First-principles data

According to DFT (PBEsol), Rb2HfBr4I2 (C2/m) has a calculated density of 4.682 g cm⁻³, an average nearest-neighbor distance ⟨dNN⟩ of 2.869 angstrom, a cell parameter a of 13.52 angstrom, a lattice parameter b of 7.594 angstrom, a c-axis lattice parameter of 7.711 angstrom and a conventional unit-cell parameter β of 124.2 deg. According to r2SCAN+rVV10 with HSE06 band edges, LiZnP (110)/Cu2ZnGeSe4 (001) has a valence-band offset (film minus the substrate) of 0.322 eV and a conduction-band offset (film minus the substrate) of 1.38 eV. According to DFT (r2SCAN), monoclinic Cu5CoY6 (C2/m) has a D(E) averaged from about 0.4 eV below to about 0.4 eV above EF of 0.659 states/eV per atom. According to DFT (r2SCAN), tetragonal Au4MnSc (P4/mmm) has a d ln μ/d ln V of the magnetic moment μ of 0.30 and a B of 127 GPa. At the WC level, Mg6HgO7 (R-3m) shows a theoretical energy gap of 1.56 eV. At the DFT (PBEsol) level, orthorhombic NiPt2 (Immm) (no spin) shows a D(E) averaged from about 0.4 eV below to about 0.4 eV above EF of 1.775 states/eV per atom and a total energy minus that of the run with ferromagnetic starting moments of 21.04 meV per Ni atom. At the r2SCAN+U level, orthorhombic FeKF4 (Cmcm) shows an E_hull of 0.0 meV atom⁻¹ and a calculated density of 3.10 g cm⁻³. According to DFT (r2SCAN), orthorhombic CoCa7N6 (Pbcn) has an E_hull of 74 meV atom⁻¹, a cohesive energy of 4.26 eV per atom and a calculated density of 3.26 g cm⁻³. At the HSE06 + SOC level, electrons in BaYAgTe3 (Cmcm) shows a Seebeck coefficient at 600 K and a carrier concentration of 1e+18 cm⁻³ of -522 μV K⁻¹, a Seebeck coefficient at 600 K and a carrier concentration of 1e+19 cm⁻³ of -326 μV K⁻¹, a Seebeck coefficient at 600 K and a carrier concentration of 1e+20 cm⁻³ of -147 μV K⁻¹ and a Seebeck coefficient at 600 K and a carrier concentration of 1e+21 cm⁻³ of -42 μV K⁻¹. According to DFT (PBEsol), LiZrSe2 (P-3m1) has a wavenumber of the lowest-lying optical phonon at the Brillouin zone centre (negative if imaginary) of 145.4 cm-1. According to hybrid DFT (HSE06), orthorhombic Fe2CuCsSe4 (Pma2) has a theoretical Eg^dir of 1.88 eV and a theoretical band gap with SOC of 1.50 eV. According to DFT (r2SCAN), tetragonal Am2MnO2Se2 (P-4m2) has a cohesive energy of 4.94 eV per atom, a calculated density of 8.68 g cm⁻³ and a spin-orbit-corrected formation energy per atom of -2.337 eV per atom. According to DFT (r2SCAN), cubic Ga4Ni4Ba3 (I-43m) has a Ba 5d projected DOS at the Fermi level (states/eV per Ba atom) of 0.64, a Ni 3d projected DOS at the Fermi level (states/eV per Ni atom) of 0.54, a Ga 4s projected DOS at the Fermi level (states/eV per Ga atom) of 0.049 and a Ga 4p projected DOS at the Fermi level (states/eV per Ga atom) of 0.77. At the r2SCAN with HSE06 band edges level, an Y monovacancy (V_Y) in hexagonal CuY3GeS7 (P63) (in the growth that favours it most) shows a ΔHf (EF = E_VBM + Eg/2) of 1.02 eV. According to vdW-DF-cx, Zr3SSe3Te2 (P3m1) (+2.4% biaxial strain in the (0001) plane) has a cell volume per atom of 26.6 Å^3/atom. According to DFT (PBEsol), orthorhombic Pb2HfGeO8 (Cmm2) (on the lattice of HfSn2GeO8) has a theoretical energy gap of 0.88 eV. According to r2SCAN+U, the (01-12) surface of CoMoF6 (R-3) (ending in half a plane of F over 2 F and CoMo, from the bulk band edges) has a conduction band minimum below the vacuum level of 5.98 eV. According to r2SCAN with HSE06 band edges, a P monovacancy (V_P) in monoclinic Ga2Sr3P4 (C2/c) (site 8f at 0.16 0.08 0.58) (remark: further charges may be stable) has an unpaired-electron count n_unp at a net charge of +3 of 0.00, an unpaired-electron count n_unp at a net charge of +2 of 1, an unpaired-electron count n_unp at a net charge of +1 of 0.00, an unpaired-electron count n_unp at a net charge of 0 of 1 and an unpaired-electron count n_unp at a net charge of -1 of 0.00. According to DFT (r2SCAN), orthorhombic Ru2Ge3 (Pbcn) has a highest infrared-active longitudinal optical mode frequency of 347 cm-1. At the r2SCAN+rVV10 level, TiTe2 (P63mc) shows a cell volume per atom of 27.8 Å^3/atom. When TiTe2 (P-3m1) is measured, the volume is 26.76 Å³/atom (diffraction). At the Boltzmann equation in PET-MAD, on a structure that the potential relaxed and DFT didn't level, YScTe2Se2 (P-1) (temperature: 300) shows an average κL at 300 K (MLIP, BTE) of 1.30 W m-1 K-1, a MLIP-BTE lattice thermal conductivity κL in the best-conducting direction at 300 K of 1.57 W m-1 K-1, a lattice contribution to the thermal conductivity at 300 K, minimized over direction (Boltzmann equation, ML interatomic potential) of 0.89 W m-1 K-1, a max-to-min anisotropy ratio of the phonon thermal conductivity at 300 K from BTE calculations with a machine-learned force field of 1.77, an isotropic average of κl at 300 K in the absence of isotopic disorder (MLFF-based Boltzmann transport calculation) of 1.31 W m-1 K-1 and an average phonon linewidth-to-frequency ratio at 300 K from the Boltzmann transport equation with a machine-learned interatomic potential of 3.08 %. According to a learned potential, on a structure that it relaxed and DFT didn't, Heusler ScCu2In (Fm-3m) (partner: Al(001), face: (1 0 0)) has a work of adhesion to Al(001) from a machine-learning potential (structure relaxed with the potential, not with DFT) of 2.82 J/m^2 and a Wad/W_coh with Al(001) (MLIP energies and geometry, not DFT-relaxed) of 1.201. According to optB88-vdW, pyrochlore Ti2Lu2O7 has a theoretical energy gap of 2.61 eV. At the PBE+D3 level, hexagonal Zr5Ge3 (P63/mcm) shows a total magnetic moment per atom of 0.00 μB per atom. At the DFT (r2SCAN) level, K2Mg2Ge2O7 (P-31m) shows an electron effective mass in the ab plane of 0.41 m0 and an effective mass of electrons along the crystallographic c axis of 0.45 m0. According to r2SCAN+rVV10, amorphous Zn0.67In0.2Ga0.13O1.165 (remark: a learned potential made the glass) has a constant-volume specific heat (harmonic approximation, 500 K) of 0.522 J/(g K) and a constant-volume specific heat (harmonic approximation, 600 K) of 0.536 J/(g K). According to DD-RSH-CAM, substitutional Sn on the In site (Sn_In) in monoclinic ordered In0.75Al0.25N (Cm) (site 2a at 0.49 0 0.49) (remark: further charges may be stable) has a donor level (+1/0) above Ev of 1.52 eV and a donor ionization energy (+1/0) of 0.01 eV. According to HSE06 + SOC, monoclinic ZnCd5O6 (C2/m) has an intrinsic electrical conductivity in the most conductive direction divided by the relaxation time at 600 K of 0.00066 ×10¹⁸ per Ω m s, an intrinsic electrical conductivity in the most conductive direction divided by the relaxation time at 900 K of 0.033 ×10¹⁸ per Ω m s, a σ2/τ (undoped, 600 K) of 0.00064 ×10¹⁸ per Ω m s, a σ2/τ (undoped, 900 K) of 0.032 ×10¹⁸ per Ω m s, an undoped electrical conductivity over relaxation time along the third principal axis at 600 K of 0.00061 ×10¹⁸ per Ω m s and an undoped electrical conductivity over relaxation time along the third principal axis at 900 K of 0.031 ×10¹⁸ per Ω m s. According to Boltzmann equation in PET-MAD, on a structure that the potential relaxed and DFT didn't, MgP2N4 (I-4) (temperature: 300) has an average κL at 300 K (MLIP, BTE) of 28.30 W m-1 K-1, a MLIP-BTE lattice thermal conductivity κL in the best-conducting direction at 300 K of 28.52 W m-1 K-1, a lattice contribution to the thermal conductivity at 300 K, minimized over direction (Boltzmann equation, ML interatomic potential) of 27.86 W m-1 K-1, a max-to-min anisotropy ratio of the phonon thermal conductivity at 300 K from BTE calculations with a machine-learned force field of 1.02, an isotropic average of κl at 300 K in the absence of isotopic disorder (MLFF-based Boltzmann transport calculation) of 28.78 W m-1 K-1 and an average phonon linewidth-to-frequency ratio at 300 K from the Boltzmann transport equation with a machine-learned interatomic potential of 1.10 %. According to optB88-vdW, monoclinic RhNiCo2W2 (C2) (+1.6% biaxial strain in the (001) plane, other dimensions held) has a theoretical energy gap of 0.00 eV. According to r2SCAN+rVV10, monoclinic C10H10Cl2N2Pd (C2/m) has a theoretical energy gap of 2.55 eV. According to r2SCAN+U, CdInVF6 (C2) has a nearest-neighbour V–F distance of 1.94 angstrom, a nearest-neighbour Cd–F distance of 2.23 angstrom and a nearest-neighbour In–F distance of 2.70 angstrom.